compound, space group, case, theory, remark, result, measured
wurtzite-stannite Cu2MgSiS4, -, -, "r2SCAN+rVV10, quasi-harmonic to first order, at constant pressure, with the electrons' part, if any", -, r2SCAN isobaric heat capacity at 300 K 174.4 J/(mol K), -
cubic ordered Mg0.25Cd0.75Te, P-43m, -, "r2SCAN+rVV10, harmonic, at constant volume", -, harmonic heat capacity C_V at 298 K (r2SCAN) 48.2 J/(mol K), -
cubic Na2O, Fm-3m, -, PBEsol, -, directionally averaged linear coefficient of thermal expansion (CTE) at 300 K 26.56 ppm/K; Grüneisen γ(300 K) 1.476; C_P(T = 300 K) 69.21 J/(mol K); third-law entropy at 298.15 K 74.85 J/(mol K), "heat capacity = 72.43 J/(mol K) (298 K), standard entropy = 75.06 J/(mol K) (298.15 K)"
rhombohedral FeAl, R-3m, -, PBEsol+DMFT, not the ground state, electronic specific heat coefficient 45.06 mJ/(mol K²), -
trigonal Nb3S2Te4, P3m1, -, PBEsol+DMFT, -, electronic specific heat coefficient 33.309 mJ/(mol K²), -
hexagonal Mn2P, P63/mmc, -, PBEsol+DMFT, -, electronic specific heat coefficient 8.805 mJ/(mol K²), Mn2P (P-62m): Sommerfeld coefficient = 23.7 mJ/(mol K²) (by adiabatic calorimetry)
Zr3N4, Pnma, -, r2SCAN, -, molar heat capacity at constant volume at 50 K 17.5 J/(mol K); molar heat capacity at constant volume at 100 K 51.1 J/(mol K); molar heat capacity at constant volume at 200 K 102.2 J/(mol K); molar heat capacity at constant volume at 298 K 131.6 J/(mol K); molar heat capacity at constant volume at 600 K 161.0 J/(mol K); molar heat capacity at constant volume at 1000 K 169.4 J/(mol K), -
tetragonal SrFeGe, P4/nmm, -, r2SCAN+rVV10, -, energy above the convex hull 168 meV per atom; cohesion energy 3.97 eV/atom; total density of states (TDOS) at E_F 0.05 per eV per atom; unrenormalised electronic heat capacity coefficient 0.39 mJ/(mol K²); density ρ 5.35 g/cm3, -
Sc5CoGa4, P4/mmm, -1% biaxial strain in the (001) plane, PBEsol+DMFT, -, electronic specific heat coefficient 18.59 mJ/(mol K²), -
Mn2O3F, Amm2, -, r2SCAN+U, -, 50 K vibrational entropy 3.0 J/(mol K); 100 K vibrational entropy 17.4 J/(mol K); 200 K vibrational entropy 58.8 J/(mol K); 298 K vibrational entropy 97.8 J/(mol K); 600 K vibrational entropy 186.6 J/(mol K); 1000 K vibrational entropy 259.2 J/(mol K), -
tetragonal Ba2CaCr2O6, I4/mmm, -, r2SCAN+U, -, molar heat capacity at constant volume at 50 K 35 J/(mol K); molar heat capacity at constant volume at 100 K 102 J/(mol K); molar heat capacity at constant volume at 200 K 188 J/(mol K); molar heat capacity at constant volume at 298 K 227 J/(mol K); molar heat capacity at constant volume at 600 K 261 J/(mol K); molar heat capacity at constant volume at 1000 K 270 J/(mol K), -
tetragonal La2AgGa, P4/mmm, -, r2SCAN, -, energy above the convex hull 50 meV per atom; cohesion energy 3.82 eV/atom; total density of states (TDOS) at E_F 1.05 per eV per atom; unrenormalised electronic heat capacity coefficient 9.92 mJ/(mol K²); density ρ 6.88 g/cm3, -
tetragonal CoNi2Zn4, I4/mmm, -, r2SCAN, -, energy above the convex hull 93 meV per atom; cohesion energy 2.94 eV/atom; total density of states (TDOS) at E_F 0.37 per eV per atom; unrenormalised electronic heat capacity coefficient 6.16 mJ/(mol K²); density ρ 8.08 g/cm3, -
monoclinic AuPb, P21/m, -, PBEsol, -, lowest q = 0 optical phonon frequency ν_opt (minus sign if imaginary) 29.23 cm⁻¹; directionally averaged linear coefficient of thermal expansion (CTE) at 300 K 17.07 ppm/K; Grüneisen γ(300 K) 2.135; C_P(T = 300 K) 51.64 J/(mol K); third-law entropy at 298.15 K 113.60 J/(mol K), -
tetragonal Cd4BeSe5, I-4, -, r2SCAN+rVV10, -, molar heat capacity at constant volume at 50 K 96 J/(mol K); molar heat capacity at constant volume at 100 K 168 J/(mol K); molar heat capacity at constant volume at 200 K 217 J/(mol K); molar heat capacity at constant volume at 298 K 233 J/(mol K); molar heat capacity at constant volume at 600 K 245 J/(mol K); molar heat capacity at constant volume at 1000 K 248 J/(mol K), -
monoclinic Rh2CuZn, Cm, -, r2SCAN, -, energy above the convex hull 85 meV per atom; cohesion energy 4.20 eV/atom; total density of states (TDOS) at E_F 0.90 per eV per atom; unrenormalised electronic heat capacity coefficient 8.48 mJ/(mol K²); density ρ 10.56 g/cm3, -